Simulation summary

Crystal & Space group & Theory & Vibrationally corrected r²SCAN volume at 300 K [Å3/atom] & experiment \\
\hline
rhombohedral VCo$_2$Ni & R$\bar{3}$m, #166 & r²SCAN, at 300 K with vibrations & 10.99 & - \\
orthorhombic Pd$_2$Zn & Pnma, #62 & r²SCAN, at 300 K with vibrations & 14.52 & - \\
SiSeS & P21/c & r²SCAN+rVV10, at 300 K with vibrations & 25.07 & - \\
B20 manganese monosilicide & - & r²SCAN, at 300 K with vibrations & 11.96 & volume 11.82 Å³/atom (diffraction) \\